First-principles data

compound  symmetry  system  functional  electronic heat capacity coefficient γ [mJ/(mol K²)]  observed
IrCo<sub>5</sub>  P-62m, hexagonal  -  PBEsol+DMFT  75.84  -
Pd<sub>4</sub>LiAg<sub>2</sub>  Immm, orthorhombic  -  PBEsol+DMFT  7.056  -
HfTiVSe6  P3m1  -  PBEsol+DMFT  28.044  -
Zr3PtNiAgAl3  P-6  -  PBEsol+DMFT  12.231  -
CrFe<sub>2</sub>Ru  I4/mmm, tetragonal  -  PBEsol+DMFT  21.224  -
TaCoIrNi  Pmmm, orthorhombic  -  PBEsol+DMFT  17.772  -
Ni<sub>6</sub>BiSb  Cmmm, orthorhombic  -  PBEsol+DMFT  24.240  -
TaV<sub>2</sub>WTe<sub>8</sub>  Imm2, orthorhombic  lattice parameters set to TaNb<sub>2</sub>WTe<sub>8</sub> values  PBEsol+DMFT  50.27  -
lutetium nickel borocarbide (LuNi2B2C)  I4/mmm, tetragonal  -  PBEsol+DMFT  9.720  Sommerfeld coefficient 20.58 mJ/(mol K²) (at low temperatures, by heat capacity in 9 T, on a polycrystal)
L12 TiPt3  Pm-3m  +2% uniaxial strain along [111], other dimensions held  PBEsol+DMFT  3.164  -
HfZrMoTe<sub>6</sub>  P3m1, trigonal  -  PBEsol+DMFT  8.892  -
NbCoTe<sub>2</sub>  Cmce, orthorhombic  -  PBEsol+DMFT  10.192  -
YRu4Si6  I-42m  -4.5% uniaxial strain along [110], other dimensions held  PBEsol+DMFT  14.49  -
MgTaRuPt  F-43m, cubic  -  PBEsol+DMFT  8.668  -
Mg2TiAu3  P4/mmm  (101) surface, 6.0 Å film  PBEsol+DMFT  21.144  -
Hf<sub>2</sub>TaNiSi<sub>4</sub>  Pmm2, orthorhombic  -  PBEsol+DMFT  10.616  -
niobium monoxide (NbO)  P4/nmm, tetragonal  -  PBEsol+DMFT  4.130  NbO (ordered defect NaCl, Pm-3m): Sommerfeld coefficient 2.48 mJ/(mol K²)
NbNi<sub>2</sub>Al<sub>8</sub>  Immm, orthorhombic  -  PBEsol+DMFT  10.59  -
FeCo4Ni2  R3m  -  PBEsol+DMFT  95.97  -
BaNi<sub>2</sub>As<sub>2</sub>  P-3m1, trigonal  -  PBEsol+DMFT  8.670  -
HfW2RuO8  Cmm2  (010) surface, 6.9 Å film  PBEsol+DMFT  44.60  -
FeRuAlP  Pmm2, orthorhombic  superlattice period 2 + 2  PBEsol+DMFT  18.756  -
Ti<sub>2</sub>MnFe  P4/mmm, tetragonal  P4/mmm site ordering, fraction of unlike pairs = 33%  PBEsol+DMFT  13.780  -
La<sub>5</sub>NiTe<sub>2</sub>  Pbam, orthorhombic  -  PBEsol+DMFT  31.768  -